monoclinic LiVO3 (C2/c) was studied in DFT-r2SCAN (remark: has imaginary modes; without LO-TO splitting), where its highest Γ-point phonon frequency equals 1007 cm⁻¹.

NSc$_{2}$YZn (#123) was studied in MACE-MPA-0 (machine-learned potential) (remark: without LO-TO splitting), where its highest Γ-point phonon frequency equals 383 cm⁻¹.

Mg2GeSiN4 (I-4) was studied in r²SCAN+D3(BJ)-ATM (remark: without LO-TO splitting), where its highest Γ-point phonon frequency equals 833 cm⁻¹.

monoclinic wolframite NbO$_{4}$Sc was studied in DFT-r2SCAN (remark: without LO-TO splitting), where its highest Γ-point phonon frequency equals 821 cm⁻¹.

Within DFT-r2SCAN, Co$_{2}$NiSn$_{4}$ (#166) (remark: without LO-TO splitting) is found to have a highest Γ-point phonon frequency of 225 cm⁻¹.

Within DFT-HSE06, MoSnW$_{6}$ (#200) (remark: without LO-TO splitting) is found to have a highest Γ-point phonon frequency of 238 cm⁻¹.

Within PET-MAD-S 1.6 (machine-learned potential), A15 Mo3Sn (Pm-3n) (-1.6% biaxial strain in the (110) plane) (remark: without LO-TO splitting) is found to have a highest Γ-point phonon frequency of 251 cm⁻¹.

CaI$_{6}$MgV (#149) (+2% (0001) biaxial strain, out-of-plane dimension fixed) was studied in HSE06+D3 (remark: without LO-TO splitting), where its highest Γ-point phonon frequency equals 218 cm⁻¹.

TaAs (I41md) (+1.5% uniaxial strain along [001]) was studied in SevenNet-0+D3(BJ) (machine-learned potential) (remark: without LO-TO splitting), where its highest Γ-point phonon frequency equals 227 cm⁻¹. As measured, unstrained TaAs (non-centrosymmetric body-centred tetragonal, I41md) has a highest zone-centre phonon of 260.9 cm⁻¹ (single crystal, 300 K, polarized Raman scattering).

Within DFT-PBEsol, Zr3Pd4P4 (I-42m) (remark: without LO-TO splitting) is found to have a highest Γ-point phonon frequency of 385 cm⁻¹.

Li5Pd (P-62m) was studied in DFT-r2SCAN (remark: without LO-TO splitting), where its highest Γ-point phonon frequency equals 430 cm⁻¹.

Within DFT-PBEsol, AlCu$_{2}$Nb$_{3}$ (#123) (remark: without LO-TO splitting) is found to have a highest Γ-point phonon frequency of 316 cm⁻¹.

Within DFT-r2SCAN, La2O2Te (I4/mmm) (remark: without LO-TO splitting) is found to have a highest Γ-point phonon frequency of 416 cm⁻¹.

Within DFT-r2SCAN, C$_{4}$HfSiV$_{2}$ (#156) (lattice fixed to that of HfCr$_{2}$SiC$_{4}$) (remark: without LO-TO splitting) is found to have a highest Γ-point phonon frequency of 761 cm⁻¹.

Within DFT-r2SCAN, Fe2Ga (I4/mcm) (remark: without LO-TO splitting) is found to have a highest Γ-point phonon frequency of 356 cm⁻¹.

Within vdW-DF2, Al$_{3}$GaN$_{2}$P$_{2}$ (#156) ((0001) in-plane biaxial strain of +3%) (remark: without LO-TO splitting) is found to have a highest Γ-point phonon frequency of 648 cm⁻¹.